Calculated properties

Q: What does PET-OMAD-S (machine-learned potential) give for NaPb3 in Pm-3m?
A: The frequency of the lowest Γ-point optical mode (negative values denote imaginary frequencies) is 37.26 cm-1, the direction-averaged CLTE at 300 K is 30.77 ×10⁻⁶ K⁻¹, the heat-capacity-weighted average of the mode Grüneisen parameters at 300 K is 2.170, the Cp at 300 K is 104.44 J/(mol K) and the S_298.15 is 220.20 J/(mol K).

Q: What does PET-OMAD-S (machine-learned potential) give for rock-salt CsBr in Fm-3m?
A: The direction-averaged CLTE at 300 K is 39.12 ×10⁻⁶ K⁻¹, the heat-capacity-weighted average of the mode Grüneisen parameters at 300 K is 1.591, the Cp at 300 K is 52.32 J/(mol K) and the S_298.15 is 117.82 J/(mol K).
Measurements on CsBr (CsCl structure, Pm-3m) find a linear thermal expansion coefficient of 46.5 10⁻⁶/K (283 K, dilatometer). Measurements on CsBr (Pm-3m) find a Grüneisen parameter of 1.93 (298.15 K, thermodynamic), a heat capacity of 52.9 J/(mol K) (298 K) and a standard entropy of 113.1 J/(mol K) (298.15 K, evaluated compilation).

Q: What does r²SCAN+rVV10, harmonic give for ThRb2Br6 in I4/m, tetragonal?
A: The upper-to-lower edge frequency ratio of the lowest phonon band gap (r2SCAN, 1 if no gap) is 1.56, the phonon zero-point energy computed with the r2SCAN functional is 15.5 meV per atom, the r²SCAN-calculated S_vib at 298 K is 481.5 J/(mol K) and the harmonic phonon specific heat Cph at 298 K using the r2SCAN functional is 220.5 J/(mol K).

Task: estimate the r²SCAN with the coupling to phonons result for AlMoB MAB phase.
Answer: r2SCAN Sommerfeld coefficient 1.96 mJ/(mol K²)
As measured, it has a Sommerfeld coefficient of 1.941 mJ/(mol K²) (from the low-temperature heat capacity, on a polycrystal).

Task: estimate the a learned potential, harmonic, on a structure that the potential relaxed and DFT didn't result for Na2KB3O6 in P-1, triclinic (element: Na).
Answer: first phononic band gap edge ratio from a machine-learned interatomic potential (upper/lower, 1 when there is no gap) 1.28, EZP (ML potential) 98.1 meV per atom, S_vib (298 K, MLIP) 224 J/(mol K), Na phonon band center (MLIP) 178 cm-1 and rms displacement of Na along one axis at 298 K from a machine-learned potential 0.137 Å

Task: estimate the PET-MAD, harmonic, on a structure that the potential relaxed and DFT didn't result for Ag3AsS4 in I-42m, tetragonal (element: Ag).
Answer: first phononic band gap edge ratio from a machine-learned interatomic potential (upper/lower, 1 when there is no gap) 1.19, EZP (ML potential) 30.6 meV per atom, S_vib (298 K, MLIP) 320.0 J/(mol K), Ag phonon band center (MLIP) 63 cm-1, mean force constant of Ag from a machine-learned potential 41 N/m and rms displacement of Ag along one axis at 0 K from a machine-learned potential 0.0608 Å

Q: What does PET-OMAD, anharmonic (SCPH), at 300 K (on a structure that the potential relaxed and DFT didn't) give for CsCuBr2 in I-4m2 (temperature: 300)?
A: The volume at 300 K from SCPH with a machine-learned potential is 29.88 Å³ per atom and the MLP-based SCPH phonon entropy Sph at 300 K is 197.6 J/(mol K).

Q: What does a learned potential, harmonic, at constant volume, on a structure that the potential relaxed and DFT didn't give for antifluorite K2S (element: K)?
A: The harmonic heat capacity at 298 K by a learned potential is 72.0 J/(mol K).
In experiments on it, the heat capacity is 74.7 J/(mol K) (298 K).